Computed values

Q: What does r2SCAN give for RhSrSi<sub>3</sub> (I4mm)?
A: The volume is 18.1 Å³/atom.

Q: What does r2SCAN+rVV10 give for Ti<sub>2</sub>NbSSe<sub>5</sub> (P3m1) (+3% biaxial strain in the (0001) plane)?
A: The volume is 22.5 Å³/atom.

Q: What does PET-OMAD-S (machine-learned potential) give for PtPdNb<sub>10</sub> (C2/m)?
A: The volume is 17.0 Å³/atom.

Experimentally, Mo2CuYO8 (Pbca) has a volume of 14.91 Å³/atom (diffraction).
Task: estimate the r2SCAN result for Mo<sub>2</sub>CuYO<sub>8</sub> (P-1).
Answer: volume 12.7 Å³/atom

Task: estimate the BEEF-vdW result for PdTa<sub>2</sub> (I4/mmm).
Answer: volume 17.2 Å³/atom

Q: What does PBEsol give for Li<sub>4</sub>Rb<sub>3</sub>KTe<sub>4</sub> (Fmm2)?
A: The volume is 30.9 Å³/atom.

Q: What does r2SCAN give for ZnBe<sub>2</sub>Zr<sub>2</sub> (Cmmm)?
A: The volume is 15.5 Å³/atom.

Q: What does r2SCAN+U give for Fe<sub>3</sub>AmB<sub>4</sub>O<sub>12</sub> (C2)?
A: The volume is 10.2 Å³/atom.

Q: What does r2SCAN+D3(BJ) give for C<sub>2</sub>P<sub>2</sub>O<sub>6</sub>S<sub>2</sub> (C2/c) (at 6 GPa)?
A: The volume is 12.5 Å³/atom.

Q: What does MACE-MPA-0 (machine-learned potential) give for NbAu5 (Cmmm) (remark: doubtful: it relaxed to a cell whose proportions differ from the given one's by over 8%)?
A: The volume is 18.1 Å³/atom.

Task: estimate the r2SCAN result for RbAtF<sub>2</sub> (R-3m).
Answer: volume 29.8 Å³/atom

Task: estimate the PBEsol result for CdMg<sub>5</sub>Ir<sub>8</sub>Si<sub>2</sub> (Amm2).
Answer: volume 14.2 Å³/atom

Task: estimate the PBEsol result for GaPtW<sub>6</sub> (Pm-3).
Answer: volume 15.3 Å³/atom

Q: What does PBEsol give for BiLaK<sub>2</sub>S<sub>4</sub> (P2/m)?
A: The volume is 27.4 Å³/atom.

Q: What does r2SCAN+rVV10 give for BiSmNa<sub>2</sub>Se<sub>4</sub> (P2/m)?
A: The volume is 26.3 Å³/atom.

Q: What does r2SCAN give for NiVTi (P4/nmm)?
A: The volume is 13.4 Å³/atom.